As measured, unstrained Fe (Im-3m) has a saturation moment per atom of 2.22 μB (magnetization).
Task: estimate the PBEsol+SOC result for Fe (space group Fm-3m) (+1% uniaxial strain along [111]) (remark: doubtful).
Answer: total magnetic moment per atom 0.4 μ_B/atom

Q: What does HSE06 give for Hf3Co2Ni2Si5 (space group Pmm2) (remark: doubtful: it includes the strain energy of another functional's geometry)?
A: The E_f is -0.5 eV/atom.